Simulation summary

formula  symmetry  system  theory  remark  cell volume per atom [A^3/atom]  experiment
NbSe  Pnma  -  r²SCAN+rVV10  -  18  -
CuMg₄O₂(AsO₄)₂  P1̄  -  r²SCAN+U  -  12  -
C4H9N5  C2/c  -1.5% biaxial strain in the (001) plane  r²SCAN+D3(BJ)  -  8  unstrained C4H9N5 (C2/c): volume 8.69 Å³/atom (150 K, diffraction)
CePdAs  P6₃/mmc  -  r2SCAN meta-GGA  -  22  -
La₂Y₃Pt₂  P1̄  -  r2SCAN meta-GGA  -  29  -
Ta₃NbCo₄Ge₄  P4̄3m  +1% uniaxial strain parallel to [110]  HSE06 hybrid DFT  -  15  -
MgAg6Zn5  Immm  -  r2SCAN meta-GGA  -  16  -
Sc₃CoGa₃Si₂  P6̄2m  -  r2SCAN meta-GGA  -  16  -
TaV2Mo  P4/mmm  -  r2SCAN meta-GGA  -  15  -
ideal beta-cristobalite GaPO₄  -  -  WC  -  19  GaPO4 (P3121): volume 12.60 Å³/atom (173 K, diffraction)
TiMoTaC3  P3m1  -1% uniaxial strain along [0001]  DFT (PBEsol)  -  10  -
VPd3  Pm-3m  +0.75% uniaxial strain along [111]  PET-OMat-S (machine-learned potential)  not the ground state  15  unstrained VPd3 (I4/mmm): volume 14.34 Å³/atom (diffraction)